bct In: calculated and measured properties

### Poisson's ratio
| source | value | notes |
|---|---|---|
| vdW-DF2 | 0.443 | calculated |
| PBE+D3(BJ) | 0.448 | calculated |
| PBE+D3 | 0.436 | calculated |
| r2SCAN | 0.434 | calculated |
| RPBE | 0.436 | calculated |
| AM05 | 0.405 | calculated |
| PBEsol | 0.45 | calculated |
| PBE | 0.443 | calculated |
| LDA | 0.428 | calculated |
| rev-vdW-DF2 | 0.412 | calculated |
| rVV10 | 0.464 | calculated |
| BEEF-vdW | 0.452 | calculated |
| revPBE | 0.439 | calculated |
| MS2 | 0.409 | calculated |
| experiment | 0.45 | cast |
| experiment | 0.46 | face-centered tetragonal |
| experiment | 0.4498 | tetragonal |
| experiment | 0.455 | A6 (tetragonal) |

### Cohesive energy
| source | value | notes |
|---|---|---|
| r2SCAN | 2.4 eV/atom | calculated |
| PBE | 2.31 eV/atom | calculated |
| r²SCAN+rVV10 | 2.65 eV/atom | calculated |
| experiment | 2.6 eV per atom | sublimation energy |
| experiment | 58 kcal/mol, or 2.52 eV per atom | 298 K |
| experiment | 57 kcal/mol, or 2.47 eV per atom | - |

### Heat capacity at 300 K
| source | value | notes |
|---|---|---|
| PBEsol | 26.72 J/(K mol In) | calculated |
| experiment | 26.8 J/(mol K) | heat capacity, 300 K, labelled as constant-volume specific heat |
| experiment | 27.4 J/(mol K) | heat capacity, face-centered tetragonal, 298 K |
| experiment | 26.7 J/(mol K) | heat capacity, 298.15 K, evaluated compilation |

### Volume
| source | value | notes |
|---|---|---|
| MACE-MPA-0 (machine-learned potential) | 27.51 Å³/atom | calculated |
| AM05 | 25.86 Å³/atom | calculated |
| HSE03 | 26.77 Å³/atom | calculated |
| PW91 | 27.39 Å³/atom | calculated |
| PBE+D3 | 26.55 Å³/atom | calculated |
| PBEsol+D3(BJ) | 24.26 Å³/atom | calculated |
| BEEF-vdW | 28.74 Å³/atom | calculated |
| PBEsol | 25.57 Å³/atom | calculated |
| SevenNet-l3i5 (machine-learned potential) | 27.68 Å³/atom | calculated |
| PBE0 | 26.48 Å³/atom | calculated |
| HSE06 | 26.64 Å³/atom | calculated |
| r²SCAN+D3 | 25.64 Å³/atom | calculated |
| LDA | 24.71 Å³/atom | calculated |
| PBE | 27.5 Å³/atom | calculated |
| experiment | 26.14 Å³/atom | diffraction |

### Band gap
| source | value | notes |
|---|---|---|
| sX-LDA | 0.00 eV | calculated |
| rSCAN | 0.00 eV | calculated |
| OFR2 | 0.00 eV | calculated |
| PBE+D3 | 0.00 eV | calculated |
| MGGAC | 0.00 eV | calculated |
| r2SCAN | 0.00 eV | calculated |
| r²SCAN+D4 | 0.00 eV | calculated |
| r²SCAN+D3(BJ) | 0.00 eV | calculated |
| PBEsol | 0.00 eV | calculated |
| LDA | 0.00 eV | calculated |
| HSE12 | 0.00 eV | calculated |
| TM | 0.00 eV | calculated |
| PBE+D4 | 0.00 eV | calculated |
| HSE06 | 0.00 eV | calculated |
| experiment | 0 eV | a metal, no gap |

### Transverse speed of sound
| source | value | notes |
|---|---|---|
| rev-vdW-DF2 | 0.996 km/s | calculated |
| vdW-DF-cx | 1.08 km/s | calculated |
| RPBE | 0.785 km/s | calculated |
| vdW-DF2 | 0.636 km/s | calculated |
| optB86b-vdW | 1.04 km/s | calculated |
| r2SCAN | 0.889 km/s | calculated |
| PBEsol | 0.773 km/s | calculated |
| revTPSS | 1.16 km/s | calculated |
| SCAN | 0.796 km/s | calculated |
| optB88-vdW | 0.811 km/s | calculated |
| AM05 | 1.09 km/s | calculated |
| LDA | 0.991 km/s | calculated |
| PBE | 0.711 km/s | calculated |
| PBE+D3(BJ) | 0.781 km/s | calculated |
| experiment | 0.91 km/s | - |
| experiment | 0.74 km/s | 293 K |
| experiment | 710 m/s, or 0.71 km/s | A6 (tetragonal) |

### Density
| source | value | notes |
|---|---|---|
| r2SCAN | 7.25 g/cm³ | calculated |
| PBE | 6.938 g/cm³ | calculated |
| PBEsol | 7.452 g/cm³ | calculated |
| LDA | 7.715 g/cm³ | calculated |
| experiment | 7.31 g/cm³ | distorted ccp |
| experiment | 7.3 g/cm³ | distorted fcc |

### Thermal expansion at 300 K
| source | value | notes |
|---|---|---|
| PBEsol | 30.26 10⁻⁶/K | calculated |
| experiment | 32.1 10⁻⁶/K | polycrystal, 298 K, CRC Handbook value |
| experiment | 31.4 10⁻⁶/K | 298 K |

### C13
| source | value | notes |
|---|---|---|
| WC | 42.51 GPa | calculated |
| r2SCAN | 40.51 GPa | calculated |
| PBE+D3 | 36.4 GPa | calculated |
| PBE | 33.59 GPa | calculated |
| PET-OMat-S (machine-learned potential) | 31.09 GPa | calculated |
| MS2 | 40.5 GPa | calculated |
| vdW-DF2 | 18.1 GPa | calculated |
| LDA | 46.85 GPa | calculated |
| PET-MAD-S 1.6 (machine-learned potential) | 35.5 GPa | calculated |
| r²SCAN+SOC | 39.04 GPa | calculated |
| SevenNet-l3i5 (machine-learned potential) | 32.63 GPa | calculated |
| PBEsol | 43.09 GPa | calculated |
| SCAN | 35.8 GPa | calculated |
| RPBE | 28.58 GPa | calculated |
| experiment | 41.2 GPa | tetragonal, single crystal |
| experiment | 40.4 GPa | tetragonal, single crystal, 300 K, adiabatic |
| experiment | 40.5 GPa | single crystal, 293 K |

### Entropy at 300 K
| source | value | notes |
|---|---|---|
| PBEsol | 57.7 J/(K mol In) | calculated |
| experiment | 58 J/(mol K) | standard entropy, tetragonal |
| experiment | 57.8 J/(mol K) | standard entropy, 298 K |
| experiment | 57.65 J/(mol K) | standard entropy, face-centred tetragonal, 298 K |